Simulation summary

DFT-LDA gives hcp magnesium metal (Mg) an absolute entropy at 298.15 K of 31.29 J/(mol K). Experiment gives it a standard entropy of 32.7 J/(mol K) (hcp, 298 K).
DFT (PBEsol) predicts that Ca2Sb (space group I4/mmm) has an absolute entropy at 298.15 K of 117.63 J/(mol K).
PET-OMAD-S (machine-learned potential) gives Bi2Mg2Ba (space group P-3m1) an absolute entropy at 298.15 K of 220.40 J/(mol K).
PET-OMAD-S (machine-learned potential) gives delafossite copper(I) aluminate (CuAlO2) (space group R-3m) an absolute entropy at 298.15 K of 67.28 J/(mol K). When it is measured, the standard entropy is 16 cal/(mol K) (298 K).
DFT (PBEsol) gives fcc Ca (space group Fm-3m) an absolute entropy at 298.15 K of 42.29 J/(mol K). Experimentally, it has a standard entropy of 41.42 J/(mol K) (α, 298.15 K).
PET-OMAD-S (machine-learned potential) predicts that SnGaSrH (space group P3m1) has an absolute entropy at 298.15 K of 129.08 J/(mol K).
PET-OMAD-S (machine-learned potential) gives 2H delafossite silver indium oxide (AgInO2) an absolute entropy at 298.15 K of 109.28 J/(mol K).
PET-OMAD-S (machine-learned potential) predicts that Zn5Ca (space group P6/mmm) has an absolute entropy at 298.15 K of 224.88 J/(mol K).
PET-OMAD-S (machine-learned potential) gives Ti (space group P6/mmm) (at 12 GPa) an absolute entropy at 298.15 K of 27.69 J/(mol K). When Ti (P63/mmc) at ambient pressure is measured, the standard entropy is 30.72 J/(mol K) (298 K).
DFT (PBEsol) gives Ga2NP (space group P3m1) an absolute entropy at 298.15 K of 91.52 J/(mol K).
PET-OMAD-S (machine-learned potential) gives KYS2 (space group R-3m) an absolute entropy at 298.15 K of 128.52 J/(mol K).
PET-OMAD-S (machine-learned potential) predicts that LiKTe (space group P4/nmm) has an absolute entropy at 298.15 K of 115.83 J/(mol K).
PET-OMAD-S (machine-learned potential) gives kotulskite (PdTe) (space group P63/mmc) an absolute entropy at 298.15 K of 87.12 J/(mol K). When PdTe (P63/mmc) is measured, the standard entropy is 89.6 J/(mol K) (kotulskite, 298.15 K).
PET-OMAD-S (machine-learned potential) gives β-potassium bismuth disulfide (KBiS2) an absolute entropy at 298.15 K of 152.96 J/(mol K).
DFT (PBEsol) gives Al3PAs2 (space group P3m1) an absolute entropy at 298.15 K of 153.66 J/(mol K).
DFT (PBEsol) gives Mo3Ta (space group P4/mmm) an absolute entropy at 298.15 K of 117.80 J/(mol K).
DFT (PBEsol) gives ScAl2N3 (space group P3m1) an absolute entropy at 298.15 K of 76.50 J/(mol K).
DFT (PBEsol) predicts that MgLi (space group P-6m2) has an absolute entropy at 298.15 K of 57.26 J/(mol K).
DFT (PBEsol) gives LiKS (space group P4/nmm) an absolute entropy at 298.15 K of 86.82 J/(mol K).
PET-OMAD-S (machine-learned potential) predicts that BeCdZnTe3 (space group P3m1) has an absolute entropy at 298.15 K of 233.94 J/(mol K).
PET-OMAD-S (machine-learned potential) predicts that AgAl3 (space group P4/mmm) has an absolute entropy at 298.15 K of 124.36 J/(mol K).
PET-OMAD-S (machine-learned potential) predicts that TaTiCN (space group P4/mmm) has an absolute entropy at 298.15 K of 76.08 J/(mol K).
PET-OMAD-S (machine-learned potential) predicts that AlBP2 (space group R3m) has an absolute entropy at 298.15 K of 66.32 J/(mol K).
DFT (PBEsol) gives strontium nitride chloride (Sr2NCl) (space group R-3m) an absolute entropy at 298.15 K of 129.72 J/(mol K).
DFT (PBEsol) predicts that LiTaO3 (space group P6322) has an absolute entropy at 298.15 K of 84.70 J/(mol K). In the lab, LiTaO3 (hexagonal, R3c) shows a standard entropy of 90 J/(mol K) (298 K).
PET-OMAD-S (machine-learned potential) predicts that hcp ruthenium metal (Ru) (space group P6_3/mmc) (under 9 GPa) has an absolute entropy at 298.15 K of 25.65 J/(mol K). Measurements on Ru (hcp, P63/mmc) at ambient pressure find a standard entropy of 28.53 J/(mol K) (298 K).
PET-OMAD-S (machine-learned potential) predicts that In2AlAs3 (space group P3m1) has an absolute entropy at 298.15 K of 215.58 J/(mol K).
DFT (PBEsol) gives B2AlN3 (space group P3m1) an absolute entropy at 298.15 K of 37.770 J/(mol K).
PET-OMAD-S (machine-learned potential) gives Zn2CdS2Te (space group P3m1) an absolute entropy at 298.15 K of 218.16 J/(mol K).
PET-OMAD-S (machine-learned potential) predicts that hexagonal-diamond Ge (space group P63/mmc) (at 3 GPa) has an absolute entropy at 298.15 K of 32.51 J/(mol K). Experimentally, Ge (Fd-3m) at ambient pressure has a standard entropy of 31.09 J/(mol K) (298.15 K, evaluated compilation).
PET-OMAD-S (machine-learned potential) predicts that GeSi7 (space group P3m1) has an absolute entropy at 298.15 K of 176.96 J/(mol K).
PET-OMAD-S (machine-learned potential) predicts that 2H-CuGaO2 (space group P63/mmc) has an absolute entropy at 298.15 K of 87.60 J/(mol K). As measured, CuGaO2 (R-3m) has a standard entropy of 83.3 J/(mol K) (298 K).